Hf2TiPt4Sb4 in I-42m, tetragonal was studied in DFT (r2SCAN), where its wavenumber of the most intense infrared band equals 170 cm⁻¹, its intensity of the strongest IR band equals 573 km/mol, its summed IR intensity ΣI_IR equals 1439 km/mol and its maximum polar LO phonon wavenumber equals 261 cm⁻¹.

Within r2SCAN+U, Ni5Te2O12 in C2, monoclinic is found to have a calculated E_g^dir of 0.78 eV and a calculated E_g^SOC of 0.74 eV.

Within DFT (r2SCAN), FeRu3 (221) in Pm-3m, cubic is found to have a work function φ of 4.57 eV.

MnTaV2O8 in Cmmm, orthorhombic was studied in r2SCAN+U, where its crystallographic density D_x equals 6.19 g/cc.

ordered Ge0.5Sn0.5 in Pmna, orthorhombic (on the lattice of SiSn) was studied in DFT (PBEsol), where its density of states N(E) averaged over approximately E_F ± 0.2 eV equals 0.103 states/eV per atom.

BaWTeO5F2 in P2_1/c, monoclinic (at 300 K) was studied in DFT (r2SCAN), where its median group velocity v_g of the heat carriers in the direction of maximum thermal conductivity equals 1.3 km s⁻¹ and its τ_median of heat carriers along the axis of largest κ equals 3.0 ps.

Within DFT (r2SCAN), HoHSe in P-6m2, hexagonal (remark: 4f levels left out) is found to have a calculated energy gap of 2.02 eV.

glassy GaGeWOx (Ga:Ge:W = 52:28:20) was studied in r2SCAN+rVV10 (remark: a learned potential made the glass; the cells have voids), where its Born effective charge averaged over Ga atoms equals 3.04 e, its Born effective charge averaged over Ge atoms equals 3.40 e, its Born effective charge averaged over O atoms equals -1.77 e and its Born effective charge averaged over W atoms equals 4.58 e.

The (100) surface of Sr2Ir(OH)8 in P21/c (ending in H (out of OH) over O, H, O (out of OH) and Sr, from the bulk band edges) was studied in DFT (r2SCAN), where its surface ionization energy equals 4.50 eV.

Hg2InAlCl4 in Cm, monoclinic was studied in r2SCAN+rVV10, where its calculated energy gap equals 0.95 eV.

La5Ge2Sb2 in Cmce was studied in r2SCAN+rVV10, where its formation energy equals -1.17 eV atom⁻¹.

BaY2In3 in P4/mmm was studied in DFT (r2SCAN), where its reflectivity for light of wavelength 450 nm equals 55 %, its reflectivity for light of wavelength 550 nm equals 57 %, its reflectivity for light of wavelength 633 nm equals 56 % and its reflectivity for light of wavelength 650 nm equals 56 %.

Hf2SiGe in Pmn21 was studied in DFT (PBEsol), where its volume per atom equals 17.2 Å³/atom.

LaMgZn2 in Amm2, orthorhombic was studied in DFT (PBEsol), where its volume per atom equals 22.5 Å³/atom.

A substitutional Na impurity at the Mo site (Na_Mo) in 2H-moly disulfide was studied in DD-RSH-CAM, where its zero-phonon line (ZPL) for hole capture at q = -2 equals 0.96 eV, its relaxation energy for hole capture in charge state -2 equals 0.04 eV, its peak emission energy E_em for hole capture at charge -2 (if radiative) equals 0.92 eV and its full width at half maximum of the emission band at 300 K for hole capture at charge -2 equals 0.11 eV.

C9H15NO4 in P-1, triclinic was studied in hybrid DFT (HSE06), where its calculated E_g^dir equals 5.14 eV and its calculated E_g^SOC equals 5.14 eV.

Li2FeTiO4 in Cm, monoclinic was studied in hybrid DFT (HSE06), where its calculated E_g^dir equals 1.37 eV.

Within HSEsol, gamma-CuTi-type TiAg is found to have a formation energy of -0.06 eV atom⁻¹. In experiments on it, the formation enthalpy is -3.199 kJ/mol (powder, direct synthesis calorimetry).

Within SevenNet-0 (machine-learned potential), La4In5Se13 in Pbam, orthorhombic is found to have a minimum optical phonon frequency ω_min at the Γ point (imaginary modes negative) of -30.08 cm⁻¹.

Within r2SCAN+DMFT at 600 K with a fixed double counting, Ca7LaCo8N8 in P-4m2 is found to have a spectral weight on magnetic ions normalised to the total at the poorer edge of the DMFT energy gap, assigned 0 if there is no gap or a broad band sets it of 0.00 %.

Si2H2Cl4 in P2_1/c, monoclinic (at 2 GPa) was studied in GLLB-SC, where its calculated smallest valence-to-conduction band gap at the same k-point equals 7.135 eV.

Within DFT (r2SCAN), SrRh2Sb2 in I4/mmm, tetragonal is found to have a mean Sr Bader volume of 19.4 Å^3, a mean Rh Bader volume of 21.5 Å^3 and a mean Sb Bader volume of 25.9 Å^3.

Within DFT-LDA, Bi2STeCl2 in P3m1, trigonal (+1% uniaxial strain along [0001]) is found to have a calculated smallest valence-to-conduction band gap at the same k-point of 0.955 eV.

A substitutional F impurity at the O site (F_O) in hexagonal dilithium peroxide was studied in r2SCAN with HSE06 band edges (remark: further charges may be stable), where its trap level E_t − E_v (0/-) equals 1.59 eV and its trap depth E_c − E_t (0/-) equals 2.85 eV.

Within r2SCAN+rVV10, an orthorhombic Sr3Sn2O7(100)/rhombohedral RbHoO2(0001) stack is found to have a W_sep of 0.22 J m⁻², a shortest interfacial contact distance of 3.07 angstrom and an interface dipole (ID) of 0.08 eV.

FeIn2O4 in I41/amd was studied in r2SCAN+U, where its average on-site IFC (Fe) equals 113 N/m, its average on-site IFC (In) equals 282 N/m and its average on-site IFC (O) equals 175 N/m.

Within DFT (r2SCAN), La2PdAg in Amm2, orthorhombic is found to have a volume-normalized absorption cross section of a small nanosphere in water (400–700 nm) of 23 μm²/μm³ and a volume-normalized absorption cross section of a small nanosphere in water (700–1350 nm) of 7.5 μm²/μm³.

LaY2MgO in P4/mmm was studied in DFT (r2SCAN), where its electric field gradient V_zz at La equals -5.84 ×10²¹ V/m², its EFG asymmetry (La) equals 0.00, its magnitude of C_Q(La) equals 29.1 MHz, its frequency of the uppermost La NQR line equals 6.24 MHz, its electric field gradient V_zz at Y equals -4.98 ×10²¹ V/m² and its EFG asymmetry (Y) equals 0.61.

La12Y11BiO24(O2)12 (010) in Cm, monoclinic was studied in DFT (r2SCAN), where its specific surface energy equals 1.13 J m⁻².

Within DFT (r2SCAN), Na3BP2 in P21/c is found to have an electric field gradient V_zz at B of -3.04 ×10²¹ V/m², an EFG asymmetry (B) of 0.06, a magnitude of C_Q(B) of 2.98 MHz and a frequency of the uppermost B NQR line of 1.49 MHz.

Ga2S2Se in Cc, monoclinic (-2% biaxial strain in the (001) plane) was studied in DFT (r2SCAN), where its strain-induced change in total energy equals 4.371 meV atom⁻¹ and its average in-plane stress (tensile positive) equals -1.605 GPa.

Al7N2P2As3 in Cm, monoclinic was studied in hybrid DFT (HSE06), where its calculated energy gap equals 1.57 eV.